Computed values

Compound & Symmetry & Case & Functional & Remark & Result & experiment \\
\hline
Fe2BaO4 & Cmc21, No. 36 & - & r2SCAN+U & - & single-crystal elastic constant C44 33.1 GPa; single-crystal elastic constant C55 30.3 GPa; single-crystal elastic constant C66 32.5 GPa & - \\
Au4RhTi & Cm, No. 8 & - & DFT (r2SCAN) & - & DOS(EF) (with SOC) 0.61 per eV per atom & - \\
FeMgNaF6 & P321, No. 150 & - & r2SCAN+U & - & energy above the convex hull 5 meV/atom; calculated density 3.29 g/cm³ & - \\
RhMn3 & Immm, No. 71 & - & DFT (r2SCAN) & - & interband ε2 at 0.5 eV 32; interband ε2 at 0.75 eV 20; interband ε2 at 1 eV 20; interband ε2 at 1.25 eV 24; interband ε2 at 1.5 eV 26; interband ε2 at 2 eV 32 & - \\
Mg3Cs2Te4 & Ibam, No. 72 & - & r2SCAN+rVV10 & - & V/N 37.4 Å3/atom & - \\
GaPd6Sc & Cmmm, No. 65 & - & DFT (r2SCAN) & - & interband ε2 at 3 eV 16; interband ε2 at 5 eV 6.8 & - \\
BiAgSr3O6 & R-3c, No. 167 & - & DFT (r2SCAN) & - & Ag 4d orbital occupancy per atom 9.9; Ag 4d-band center vs. VBM (occupied states) -2.01 eV; Bi 6s orbital occupancy per atom 1.0; Bi 6s-band center vs. VBM (occupied states) -8.80 eV; Bi 6p orbital occupancy per atom 1.1; Bi 6p-band center vs. VBM (occupied states) -4.14 eV & - \\
HfZrSnC & P63mc & 119Sn Mössbauer spectrum & DFT (r2SCAN) & - & Sn isomer shift relative to CaSnO3 or SnO2 2.04 mm/s; quadrupolar splitting for Sn 2.48 mm/s; principal EFG component Vzz at the Sn site -29.9 ×10²¹ V/m²; quadrupole asymmetry parameter for tin 0.00 & - \\
ZnAu5 & C2/m, No. 12 & - & DFT (r2SCAN) & - & E_form -0.08 eV atom⁻¹ & - \\
Ir4ScSr & F-43m, No. 216 & - & DFT (r2SCAN) & - & V/N 17.8 Å3/atom & - \\
alpha-PbO2-type GeO2 & - & - & Boltzmann equation in the hybrid HSE06 & - & κC/(κP + κC) at 300 K (phonon BTE, HSE06) 1.47 %; lattice thermal conductivity anisotropy ratio κ_max/κ_min at 300 K (BTE, HSE06) 1.24; smallest principal value of the HSE06 BTE lattice thermal conductivity tensor at 300 K 24.71 W/m-K; average phonon linewidth-to-frequency ratio at 300 K from the Boltzmann transport equation with HSE06 0.88 %; directionally averaged HSE06 κL at 300 K 28.2 W/m-K & GeO2 (P42/mnm): thermal conductivity 52.9 W/(m K) (film, 1100 nm, along c, 300 K, time-domain thermoreflectance) \\
Hg2CuBSe4 & I-4, No. 82 & (110)-oriented surface, Se-terminated, with CuHg beneath & DFT (r2SCAN) & - & work function φ 5.22 eV & - \\
Ga2PAs & P21/m & - & HSEsol & - & theoretical energy gap 1.03 eV & Ga2PAs (alloy, F-43m): band gap 2.0 eV (300 K) \\
Al4CuCo2Rh & R-3m, No. 166 & - & OFR2 & - & density of states N(E) averaged over approximately EF ± 0.2 eV 0.611 states/eV per atom & - \\
PbMgEu & Pnma, No. 62 & (100)-oriented surface, Eu-terminated, with Mg beneath & DFT (r2SCAN) & - & work function φ 2.19 eV & - \\
Zn4P6N12Se & I-43m, No. 217 & conduction electrons & r2SCAN with spin–orbit coupling & - & highest power factor normalised by the relaxation time at 300 K with a Seebeck coefficient of magnitude no less than 100 microvolts per K 3.5 ×10¹⁰ W/(m K² s); highest power factor normalised by the relaxation time at 600 K with a Seebeck coefficient of magnitude no less than 100 microvolts per K 13 ×10¹⁰ W/(m K² s) & - \\
LaAl2Ge2 & P-3m1 & - & DFT (r2SCAN) & - & intensity reflection coefficient at 450 nm 50 %; intensity reflection coefficient at 550 nm 45 %; intensity reflection coefficient at 633 nm 43 %; intensity reflection coefficient at 650 nm 43 % & - \\
BiYLa & I4/mmm, No. 139 & - & r2SCAN+rVV10 & - & V/N 30.5 Å3/atom & - \\
NbCaF7 & P21/m, No. 11 & - & DFT (r2SCAN) & - & nearest-neighbour Nb–F distance 1.91 Å; nearest-neighbour Ca–F distance 2.31 Å & - \\
P42/mnm MgF2(101) on P63/mmc BaNiO3(10-10) & - & - & r2SCAN+rVV10 & - & separation work 0.633 J m-2; shortest film–substrate distance 2.20 Å; interface dipole 1.87 eV & - \\
NbSiAs & P4/nmm, No. 129 & conduction electrons & HSE06 with spin–orbit coupling & - & S (600 K, doping 1e+18 cm⁻³) -10 μV K⁻¹; S (600 K, doping 1e+19 cm⁻³) -10 μV K⁻¹; S (600 K, doping 1e+20 cm⁻³) -14 μV K⁻¹; S (600 K, doping 1e+21 cm⁻³) -37 μV K⁻¹ & - \\
AcCsF4 & P4/mmm, No. 123 & +2% [001] uniaxial strain & DFT (r2SCAN) & without LO-TO splitting & highest-frequency Γ mode without LO–TO splitting 345 cm^-1 & - \\
MgCu2SiSe4 & Pmn21, No. 31 & - & hybrid DFT (HSE06) & - & theoretical energy gap 2.15 eV & - \\
MnY3O & P4/mbm, No. 127 & - & DFT-PBEsol & - & minimum optical phonon frequency ω_min at the Γ point (imaginary modes negative) 74.92 cm^-1 & - \\